Y$_4$Cu$_2$ZnGa [R-3m, #166]
functional: r2SCAN
bulk modulus B$_0$: 71 GPa

BaAlSnH [P3m1, #156]
functional: PET-MAD-S 1.6 (machine-learned potential)
G$_{VRH}$: 30.60 GPa
E$_{Hill}$: 73.89 GPa
c$_{11}$: 99.98 GPa
c$_{12}$: 20.81 GPa
c$_{13}$: 24.72 GPa
c$_{33}$: 52.91 GPa

Tl3Fe2PaO6 [P-3m1]
functional: r²SCAN+U
m$_h$ (∥ ab): 17 m_0
c-axis hole effective mass: 5.9 m_0

CaScSn$_6$ [P4/mmm, #123]
functional: r2SCAN
density of states at the Fermi energy: 0.40 per eV per atom

ZrTiPbN$_2$ [Cmcm, #63]
functional: r2SCAN
lowest zone-center optical phonon frequency (negative if imaginary): -31.28 cm-1

MoTe$_2$ (0001) [P6$_3$/mmc] covered by C (0001) [P6$_3$/mmc]
functional: r²SCAN+rVV10
remark: this method failed a lab check: work of separation
work of separation W$_{sep}$: 0.344 J/m2

Cd$_2$GeTe$_4$ [I-42m, #121]
functional: r2SCAN
lattice parameter a: 6.556 Å
cell parameter along the c axis: 11.57 Å
density: 5.393 g/cm3
mean nearest-neighbour distance: 2.672 Å

LuCoIn$_5$ [P4/mmm, #123]
functional: HSE06
remark: without LO-TO splitting
maximum zone-center phonon frequency (no LO-TO splitting): 199 cm-1

La$_5$Nb$_2$O$_{12}$ [C2/m, #12]
functional: r2SCAN
atomic volume: 15.6 Å^3/atom

Ca$_{10}$AlTi$_8$NbSi$_{10}$O$_{50}$ [P-1, #2]
functional: r2SCAN
hole effective mass at 16° from the a axis: 2.1 m_0
m$_h$* (16° from b*): 3.8 m_0

SrCaAsI [R3m, #160]
functional: r²SCAN+rVV10
in-plane (ab) electron effective mass: 0.43 m_0
electron m* (∥ c): 0.45 m_0

W$_3$SiGe$_5$ [C2, #5]
functional: SG4
atomic volume: 14.6 Å^3/atom

BaTi$_8$O$_{16}$ [I-4, #82]
functional: r²SCAN+U shifted to the HSE06 gap
n(0): 2.39
high-frequency dielectric constant: 5.73
optical constant n at 589 nm: 1.96
long-wavelength Δn: 0.335
birefringence at 589 nm: 0.209
energy at which direct absorption first reaches 1 per micrometre: 1.28 eV

Ba$_2$CaC$_6$O$_6$N$_6$ [R-3, #148], neutral vacant N site, in the nitrogen-rich limit
functional: r2SCAN
E$_f$ (unrelaxed): 4.79 eV
change in total magnetic moment: 1 Bohr magnetons

C11H7ClO3 [P-1]
functional: r²SCAN+rVV10
density of states effective mass for electrons: 14 m_0
conduction-band effective DOS at 300 K: 1.3e+21 cm^-3
energy difference between the first and second conduction bands: 0.09 eV
hole effective mass m$_p$*: 10 m_0
hole DOS effective mass: 6.7 m_0
N$_v$ at 300 K: 4.4e+20 cm^-3

IrTiSr2O6 [#12], in the Sr2HfIrO6 lattice
functional: MACE-MPA-0 (machine-learned potential)
G$_{VRH}$: 49.64 GPa
E$_{Hill}$: 132.3 GPa
Poisson's ratio (Voigt–Reuss–Hill average): 0.332
longitudinal acoustic velocity (polycrystalline average): 5.559 km/s
transverse elastic wave velocity in the polycrystal: 2.787 km/s
Debye temperature from elastic constants: 393.0 K

KTmCl4 [C2/c]
functional: r²SCAN+rVV10
energy spacing of the two uppermost valence bands: 0.00 eV

CH$_2$N$_6$O$_2$ [P-1, #2]
functional: r²SCAN+rVV10
formation energy from the elements: 0.07 eV per atom

G-phase Mg$_6$Ni$_{16}$Ge$_7$
functional: r2SCAN
average Mg Bader charge: 1.59 e
average Ni Bader charge: -0.47 e
average Ge Bader charge: -0.28 e

MgO (100) [Fm-3m] covered by NbC (100) [Fm-3m]
functional: r²SCAN+rVV10
remark: this method failed a lab check: work of separation
work of separation W$_{sep}$: 0.577 J/m2

chromium diboride [R-3m, #166], biaxial ε$_∥$ = -1.2%, (10-10) plane
functional: r2SCAN
density of states within about 0.2 eV of the Fermi energy: 0.361 states/eV per atom
strain-induced change in total energy: 5.423 meV/atom
⟨σ$_∥$⟩ (tension positive): -9.387 GPa

InAlO$_3$ [P6$_3$/mmc, #194]
functional: r2SCAN
atomic volume: 10.9 Å^3/atom

Mn$_2$InCr$_3$Se$_8$ [R-3m, #166]
functional: r²SCAN+SOC
spin magnetisation: 0.70 T

Ag$_4$P$_2$S$_7$ [C2/c, #15], Cl at the S position, frac. coords [0.0, 0.37, 0.6], Wyckoff symbol 8f
functional: HSE06
(+/-) CTL above the VBM: 1.57 eV
(+/-) CTL below the CBM: 1.33 eV

Fe$_2$IrPt$_2$ [Immm, #71]
functional: r2SCAN
magnitude of m$_s$(Fe) with SOC: 3.32 Bohr magnetons
magnitude of m$_s$(Pt) with SOC: 0.21 Bohr magnetons

B2 VRu [Pm-3m], +3% biaxial strain in the (110) plane, other dimensions held
functional: r²SCAN+D3(BJ)-ATM
density of states within about 0.2 eV of the Fermi energy: 1.702 states/eV per atom
⟨v$_F$⟩: 2.867 10⁵ m/s
strain-induced change in total energy: 42.54 meV/atom
⟨σ$_∥$⟩ (tension positive): 15.64 GPa

3R-CaSi2 [R-3m]
functional: r2SCAN
Si 3p electron count per atom (filled states): 3.2
band center ε_3p − E$_F$ of occupied Si states: -3.49 eV

PbMn7O12 [Im-3]
functional: r2SCAN
maximum atomic magnetic moment μ$_{max}$: 3.36 Bohr magnetons
saturation magnetization: 1.54 T
spin polarization ratio at the Fermi energy (absolute value): 100 %
expt.: PbMn7O12 (R-3): ordered moment = 3.64 μB (for Mn, the largest of three sites' main Fourier components, at 1.5 K, by neutron diffraction, on a powder)

Ag$_2$SbF$_8$ [C2/m, #12]
functional: r²SCAN+rVV10
second-order elastic constant C$_{11}$: 95.2 GPa
second-order elastic constant C$_{12}$: 21.1 GPa
second-order elastic constant C$_{13}$: 53.8 GPa
second-order elastic constant C$_{22}$: 75.8 GPa
second-order elastic constant C$_{23}$: 13.8 GPa
second-order elastic constant C$_{33}$: 116 GPa

SrGa2O4 [P21/c], Mn on Ga's site, site 4e at 0.22 0.56 0.37
functional: r²SCAN with HSE06 band edges
remark: further charges may be stable
number of unpaired spins in charge state +2: 2
number of unpaired spins in charge state +1: 3
number of unpaired spins in charge state 0: 4
number of unpaired spins in charge state -1: 5

tellurium [P3$_1$21, #152], P = 0.5 GPa
functional: B1WC
atomic volume: 32.0 Å^3/atom
expt.: Te (P3121) at ambient pressure: volume = 34.00 Å³/atom (diffraction)

Zn$_2$Si$_2$As$_3$P [C2, #5]
functional: r2SCAN
Fröhlich electron-phonon coupling parameter for holes: 0.133
h⁺ polaron binding energy: 5.3 meV
⟨ħω_LO⟩: 40 meV